r2SCAN+rVV10 predicts that C4H5AsO4S in P-1, No. 2 has a bulk modulus of 11 GPa.

r2SCAN predicts that AgPd2Y3 in P4/mmm, No. 123 has a bulk modulus of 87 GPa.

PBEsol gives C1b AgMgAs a bulk modulus of 69 GPa.

SevenNet-l3i5 (machine-learned potential) gives Sn2Ru2Ba in I4/mmm, No. 139 a bulk modulus of 80 GPa.

r2SCAN gives Rh2YCaAs2 in P-3m1, No. 164 a bulk modulus of 99 GPa.

r2SCAN predicts that RhBO3 in P-62c, No. 190 has a bulk modulus of 178 GPa.

BLYP, Reuss's bound, as under hydrostatic pressure gives Ru2CeSi2 in I4/mmm, No. 139 a bulk modulus of 101 GPa.

r2SCAN+rVV10 predicts that SrO2 in C2/c, No. 15 has a bulk modulus of 73 GPa.

r2SCAN+U predicts that ULiF5 in I41/a, No. 88 has a bulk modulus of 82 GPa.

r2SCAN gives AlMn6P4 in P-6m2, No. 187 a bulk modulus of 114 GPa.

r2SCAN predicts that Ru2ScY2 in Immm, No. 71 has a bulk modulus of 96 GPa.

r2SCAN predicts that monoclinic Co2NiSe4 has a bulk modulus of 80 GPa.

PET-OMat-S+D3(BJ) (machine-learned potential) predicts that Ga2I3Br in C2, No. 5 has a bulk modulus of 10 GPa.

r2SCAN predicts that MnY2SrN4 in Cmcm, No. 63 has a bulk modulus of 132 GPa.

As measured, B6P (rhombohedral, alpha-boron related, R-3m) has a bulk modulus of 192 GPa (powder, 300 K, synchrotron X-ray diffraction in diamond anvil cell). r2SCAN gives B6P in Cmce, No. 64 a bulk modulus of 192 GPa.

r2SCAN gives Hf5Ge3 in P63/mcm a bulk modulus of 141 GPa.

r2SCAN gives Nb2B3 in Cmcm, No. 63 a bulk modulus of 288 GPa.

r2SCAN gives Be2Ir6Sr2NaB4 in Fddd, No. 70 a bulk modulus of 148 GPa.

r2SCAN predicts that CoMoW2B3 in Cmcm, No. 63 has a bulk modulus of 350 GPa.

r2SCAN gives TaLiO2 in P63/mmc, No. 194 a bulk modulus of 169 GPa.

r2SCAN predicts that Ir4RuMn in Pmmm, No. 47 has a bulk modulus of 307 GPa.

PET-OMat-S (machine-learned potential) gives AuHf4C2As in P-6m2, No. 187 a bulk modulus of 163 GPa.

r2SCAN predicts that AuNb5Ta4 in P4/mmm, No. 123 has a bulk modulus of 190 GPa.

r2SCAN+U predicts that Fe3Si2O8 in P21/c has a bulk modulus of 131 GPa.